DFT results

| formula | symmetry | case | method | remark | result | expt. |
|---|---|---|---|---|---|---|
| NaBa2CsCl6 | R3 | - | r²SCAN | - | energy of formation -2.56 eV/atom | - |
| Sc$_{2}$AlN$_{3}$ | #139 | 3 GPa | GAM | - | volume 10.6 Å³/atom | - |
| thiospinel manganese thiochromite | - | - | rev-vdW-DF2 | - | spin moment of Mn 3.79 μB; spin moment of Cr 2.51 μB | ordered moment = 4.7 μB (powder, for Mn, 4.2 K, neutron diffraction), ordered moment = 3 μB (powder, for Cr, 4.2 K, neutron diffraction) |
| ZnGaAlTe$_{2}$Se$_{2}$ | #1 | - | r²SCAN+rVV10 | - | elastic constant (C44) 35.8 GPa; elastic constant (C55) 35.3 GPa; elastic constant (C66) 33.0 GPa; elastic constant (C14) 0.1 GPa; elastic constant (C15) -1.0 GPa; elastic constant (C16) -0.6 GPa | - |
| 1T-titanium ditelluride | #164 | - | PBEsol with spin–orbit coupling | - | root mean square Fermi speed 0.45 ×10⁶ m/s; coupling weighted logarithmic mean phonon energy 14 meV; coupling weighted root mean square phonon energy 18 meV; lambda times mean square phonon energy 120 meV²; phonon energy below which half of lambda lies 16 meV; highest phonon energy 36 meV | - |
| Mo$_{2}$Rh$_{6}$Pt | #69 | - | r²SCAN | - | interband ε2 (3 eV) 24; interband ε2 (5 eV) 6.1 | - |
| Cs2PbBr4 | C2/m | (100) surface, 12.5 Å film | r²SCAN | - | surface energy 0.14 J/m2 | - |
| Sr$_{6}$TiO$_{8}$ | #225 | oxygen vacancy (V$_{O}$), atomic position 24e: 0.2, 0, 0 | r²SCAN with HSE06 band edges | further charges may be stable | unpaired electrons (charge +2) 0.00; unpaired electrons (charge +1) 1; unpaired electrons (charge 0) 0.00 | - |
| NaPaOSe$_{2}$ | #63 | - | r²SCAN | - | electron density of states mass 7.6 m_e; effective density of conduction states at 300 K 5.3e+20 per cm³; distance to the next conduction band 0.00 eV; hole mass 1.0 m_e; hole density of states mass 1.6 m_e; effective density of valence states at 300 K 4.9e+19 per cm³ | - |
| Y$_{3}$AuIn$_{3}$Ge$_{2}$ | #189 | - | r²SCAN | metallic, and in good metals electrons carry most of the heat | bulk over shear modulus 2.91; longitudinal sound speed 3.86 km/s; transverse sound speed 1.87 km/s; mean sound speed 2.10 km/s; Debye temperature 221 K; minimum lattice thermal conductivity 0.53 W/(m K) | - |
| Y$_{2}$TeO$_{6}$ | #19 | - | r²SCAN | - | elastic constant (C44) 62.9 GPa; elastic constant (C55) 66.8 GPa; elastic constant (C66) 75.3 GPa | - |
| FeNi$_{2}$PtN | #123 | - | r²SCAN | - | reflectance (450 nm) 50 %; reflectance (550 nm) 54 %; reflectance (633 nm) 54 %; reflectance (650 nm) 55 % | - |
| Eu$_{6}$RuO$_{12}$ | #148 | - | r²SCAN | - | magnetisation 1.66 T; spin polarisation at Fermi level 100 % | - |
| chromium(II) orthosilicate | #70 | - | HSE06 | - | sizes of the largest moments within atomic spheres (Cr) 3.02 μB | - |
| Pt$_{3}$P$_{4}$ | #1 | - | r²SCAN+rVV10 | - | density 10.73 g/cm³; energy above competing phases 46 meV/atom; cohesive energy 5.31 eV/atom; states at Fermi level 0.14 per eV per atom | - |
| rhenium sulfide selenide | #2 | temperature: 300 | Boltzmann equation in the hybrid HSE06+D3 | - | mean lattice thermal conductivity at 300 K by the Boltzmann equation in HSE06 32.12 W/(m K); mean width of the phonons, as a share of their frequency, at 300 K by the Boltzmann equation in HSE06 0.30 %; share of the lattice thermal conductivity that is tunnelling between modes at 300 K by the Boltzmann equation in HSE06 0.00 % | - |
| Sr5Ge2N6 | C2/c | N on Ge's site, in equilibrium with the phases into which the crystal would decompose | r²SCAN with HSE06 band edges | - | formation energy with Fermi level at valence band top (charge +1) 1.47 eV; formation energy with Fermi level at valence band top (charge -1) 5.08 eV; formation energy with Fermi level at valence band top (charge -2) 7.79 eV | - |
| BaCu$_{4}$TiO(PO$_{4}$)$_{4}$ | #90 | at a temperature of 300 K | r²SCAN | - | frequency below which heat is carried in 100 nm grains (50%) 63 cm-1; frequency below which heat is carried in 100 nm grains (90%) 263 cm-1 | - |
| Y$_{3}$Zr$_{4}$ | #176 | - | r²SCAN | - | nearest neighbours (Zr–Zr) 3.20 Å; nearest neighbours (Y–Zr) 3.24 Å | - |
| Nd$_{4}$ZnS$_{3}$ | #139 | - | r²SCAN | - | energy of formation -1.83 eV/atom | - |
| Pd$_{5}$Au$_{2}$Cu | #139 | - | PBEsol | - | elastic constant C33 239.5 GPa; elastic constant C44 81.29 GPa; Poisson's ratio (Hill average) 0.362 | - |
| SrMg | C2/m | - | r²SCAN | - | interband ε2 (0.5 eV) 64; interband ε2 (0.75 eV) 51; interband ε2 (1 eV) 25; interband ε2 (1.25 eV) 16; interband ε2 (1.5 eV) 15; interband ε2 (2 eV) 6.6 | - |
| LuInOSe$_{2}$ | #129 | using the LaInOSe$_{2}$ cell parameters | r²SCAN | - | lowest optical phonon at the zone centre (negative if imaginary) -50.88 cm⁻¹ | - |
| SrMg$_{2}$Sb$_{2}$(0001)/Lu$_{2}$SiO$_{5}$(11-1) heterointerface | - | - | r²SCAN+rVV10 with HSE06 band edges | - | valence offset (film less substrate) 4.72 eV; conduction offset (film less substrate) -0.503 eV | - |
| ScRuGe$_{2}$(010) | #55 | top layer a half-occupied layer of Ru, then 2 Sc | r²SCAN | - | surface energy 1.66 J/m2 | - |
| SrNdCuSe3 | Cmcm | - | r²SCAN+rVV10 | - | energy of formation -1.79 eV/atom | - |
| AgIn$_{3}$As$_{2}$Te$_{2}$ | #115 | - | r²SCAN | - | volume 31.2 Å³/atom | - |
| FePdPt$_{6}$ | #123 | - | r²SCAN | - | energy of formation -0.19 eV/atom | - |
| Cr2P2O7 | C2/m | - | r²SCAN+U | - | distance to the next valence band of its spin 0.13 eV | - |
| TaFeNiAl | F-43m | - | r²SCAN | - | mean Bader charge (Ta) 0.99 e; mean Bader charge (Fe) -1.28 e; mean Bader charge (Ni) -1.28 e; mean Bader charge (Al) 1.56 e | - |
| Tl$_{3}$BSe$_{3}$ | #11 | holes | HSE06 with spin–orbit coupling | - | highest power factor over relaxation time (300 K) 5.9 ×10¹⁰ W/(m K² s); highest power factor over relaxation time (600 K) 14 ×10¹⁰ W/(m K² s); highest power factor over relaxation time (900 K) 25 ×10¹⁰ W/(m K² s) | - |
| GdCo$_{2}$B$_{2}$C | #139 | - | r²SCAN | - | states at the Fermi level 0.37 per eV per atom | - |